{"compound": "rhombohedral CaPd₄GaSn₂", "space_group": "#166", "method": "r²SCAN", "wavelength at the reflectance minimum [nm]": 400, "reflectance R(λ_dip) [%]": 37}
{"compound": "orthorhombic MgAg₁₄In", "space_group": "#38", "method": "r²SCAN", "ΔH_f [eV/atom]": -0.03}
{"compound": "TiPtGe(100) [F-43m] covered by CoPt(001) [P4/mmm]", "method": "r2SCAN+rVV10 with HSE06 band edges", "remark": "this method failed a lab check: a barrier's change between two metals on one substrate", "electron injection barrier [eV]": 0.95, "hole injection barrier [eV]": 0.56}
{"compound": "hexagonal diamond Sn", "space_group": "#194", "experiment": "Sn (I41/amd): volume = 27.05 Å³/atom (diffraction)", "method": "r²SCAN", "atomic volume [Å³ per atom]": 35.4}
{"compound": "orthorhombic AuAlSeS", "space_group": "#28", "method": "r2SCAN+rVV10+SOC", "atomic volume [Å³ per atom]": 23.6}
{"compound": "triclinic V₃OF₁₁", "space_group": "#2", "method": "r2SCAN+U+rVV10", "EFG V_zz (O) [×10²¹ V/m²]": -3.90, "EFG asymmetry parameter η at the O site": 0.47, "absolute value of the nuclear quadrupole coupling constant of oxygen [MHz]": 2.42, "position of the highest-frequency peak in the oxygen NQR spectrum [MHz]": 0.698}
{"compound": "orthorhombic Y₂FeCoAl₄", "space_group": "#38", "method": "r²SCAN", "mean atoms-in-molecules (AIM) basin volume for Y [Å^3]": 16.1, "mean atoms-in-molecules (AIM) basin volume for Fe [Å^3]": 26.6, "mean atoms-in-molecules (AIM) basin volume for Co [Å^3]": 27.5, "mean atoms-in-molecules (AIM) basin volume for Al [Å^3]": 14.5}
{"compound": "trigonal KLiSO₄", "experiment": "KLiSO4 (P63): density = 2.393 g/cm³", "method": "r²SCAN", "formation energy relative to the convex hull [meV atom⁻¹]": 0.0, "cohesive energy [eV/atom]": 4.45, "mass per unit volume [g/cm3]": 2.40}
{"compound": "Ag₂MgCrF₇ weberite", "method": "r2SCAN+U", "formation energy relative to the convex hull [meV atom⁻¹]": 0.0, "mass per unit volume [g/cm3]": 4.94}
{"compound": "monoclinic MgTa₅O₁₂", "space_group": "#5", "system": "on the lattice of MgV5O12", "method": "SOGGA", "remark": "doubtful: a missing or small moment may come from starting with too little spin, or none", "theoretical electronic band gap [eV]": 0.00}
{"compound": "C10H16O10Zn", "space_group": "P-1", "method": "r2SCAN+rVV10 shifted to the HSE06 gap", "E_onset (direct absorption, α = 1/μm) [eV]": 4.25, "theoretical energy difference ΔE (absorption onset minus band gap) [eV]": 0.07, "E_onset (direct absorption, α = 10/μm) [eV]": 4.40, "α_direct at λ = 589 nm [per μm]": 0.00, "limiting efficiency of a 0.5-micrometre-thick solar cell based on the direct absorption spectrum [%]": 0.0}
{"compound": "tetragonal IrCu", "space_group": "#99", "method": "vdW-DF", "atomic volume [Å³ per atom]": 14.0}
{"compound": "orthorhombic Cu₃PSe₂S₂", "space_group": "#31", "system": "erbium dopant on a copper site, site 2a at 0 0.17 0", "method": "r2SCAN with HSE06 band edges", "remark": "further charges may be stable; 4f levels left out", "ε(2+/+) − E_v [eV]": 0.64, "E_c − ε(2+/+) [eV]": 0.93, "ε(+/0) − E_v [eV]": 0.79, "E_c − ε(+/0) [eV]": 0.79}
{"compound": "orthorhombic CaFeO₃ (010) surface", "space_group": "#62", "system": "top layer CaO, then O", "method": "r²SCAN", "E_vac − E_F [eV]": 3.23}
{"compound": "orthorhombic Cs₃Ge₂I₄Br₃", "space_group": "#71", "method": "r2SCAN+rVV10", "d_NN(Ge–Br) [Å]": 2.77, "d_NN(Ge–I) [Å]": 2.92, "d_NN(Cs–I) [Å]": 3.81}
{"compound": "monoclinic K₂CeMgS₄", "space_group": "#10", "method": "r2SCAN+rVV10", "electron effective mass m_e* along the b direction [m0]": 12}
{"compound": "C22H28MgN2O10", "space_group": "P-1", "method": "r2SCAN + spin-orbit coupling", "spin splitting of the valence band [meV]": 0.00, "valence-band spin-splitting coefficient α [eV Å]": 0.00, "CB spin splitting [meV]": 0.00, "CB spin-splitting coefficient α [eV Å]": 0.00}
{"compound": "alpha′-Ga₂S₃", "space_group": "#9", "system": "interstitial gallium", "method": "HSE", "remark": "further charges may be stable", "ε(3+/+) − E_v [eV]": 1.45, "E_c − ε(3+/+) [eV]": 1.50, "ε(+/-) − E_v [eV]": 2.40, "E_c − ε(+/-) [eV]": 0.55}
{"compound": "orthorhombic Sr₂Rh₄PtB₄ (010) surface", "space_group": "#69", "system": "top layer half a layer of Sr₂Pt, then 2 B", "method": "r²SCAN", "half the trace of the surface stress tensor (tensile positive) [N/m]": 1.9}
{"compound": "triclinic C₃₂H₂₆F₁₀N₂O₄", "space_group": "#2", "method": "r2SCAN+rVV10", "formation energy relative to the convex hull [meV atom⁻¹]": 306, "cohesive energy [eV/atom]": 4.98, "mass per unit volume [g/cm3]": 1.62}
{"compound": "tetragonal Cu₄HfTe₄", "space_group": "#121", "method": "HSE", "theoretical minimum direct band gap [eV]": 2.29, "theoretical electronic band gap E_g with SOC included [eV]": 1.93}
{"compound": "monoclinic Ti₂V₃Si₄", "space_group": "#14", "method": "r²SCAN", "Ti 3d projected DOS at the Fermi level (states/eV per Ti atom)": 0.58, "V 3d projected DOS at the Fermi level (states/eV per V atom)": 0.81, "Si 3p projected DOS at the Fermi level (states/eV per Si atom)": 0.059}
{"compound": "monoclinic Sc₈Cu₂In", "space_group": "#12", "method": "r²SCAN", "electron population outside the atomic regions per formula unit": 0.15}
{"compound": "CaY2Pd3", "space_group": "P4/mmm", "method": "r²SCAN", "mean imaginary dielectric constant ε₂ due to interband transitions at wavelengths of 800 to 2500 nm": 17}
{"compound": "monoclinic Na₂SrMg(PO₄)₂", "space_group": "#15", "method": "r²SCAN", "elastic tensor component C11 [GPa]": 155, "elastic tensor component C12 [GPa]": 69.5, "elastic tensor component C13 [GPa]": 40.3, "elastic tensor component C22 [GPa]": 187, "elastic tensor component C23 [GPa]": 52.0, "elastic tensor component C33 [GPa]": 155}
{"compound": "monoclinic K₂Cu₂TeO₆", "space_group": "#12", "method": "r²SCAN", "magnitude of m_s(Cu) with SOC [μ_B]": 0.65}
{"compound": "tetragonal WO₃", "space_group": "#129", "method": "AM05", "total-energy difference E − E_P21/c [meV atom⁻¹]": 3.64}
{"compound": "Ba2Cu2O5", "space_group": "Pna21", "method": "r²SCAN", "c_v at 298 K [J/g·K]": 0.376}
{"compound": "tetragonal ScMg₂Ni (001) surface", "space_group": "#139", "method": "r²SCAN", "remark": "on the ScMg side of (001), next to Mg and Sc", "dissociative chemisorption energy of H₂ with fragments on neighbouring sites at the r²SCAN level [eV]": -1.05}
{"compound": "Cr2GaN", "space_group": "P63/mmc", "experiment": "density = 6.82 g/cm³ (theoretical density from lattice parameters)", "method": "r²SCAN", "mass per unit volume [g/cm3]": 6.70, "formation energy with respect to competing phases [meV atom⁻¹]": 33, "cohesive energy [eV/atom]": 4.11, "N(E_F) [per eV per atom]": 0.48}
{"compound": "tetragonal Rh₂NbIn", "space_group": "#123", "method": "r²SCAN", "unscreened free-electron (Drude) plasma energy [eV]": 5.59, "smallest eigenvalue of the unscreened plasma frequency tensor [eV]": 5.29, "position of the lowest plasmon resonance [eV]": 12.14, "quasi-static Q_LSPR (−ε_1/ε_2) at 633 nm": 0.01, "opaque-surface solar absorptance α_sol [%]": 40, "daylight transmission at 10 nm thickness [%]": 20}
{"compound": "VCr2Pd9", "space_group": "P4/mmm", "method": "r²SCAN", "mean Bader effective charge Q_B of V [e]": 1.29, "mean Bader effective charge Q_B of Cr [e]": 1.01, "mean Bader effective charge Q_B of Pd [e]": -0.37}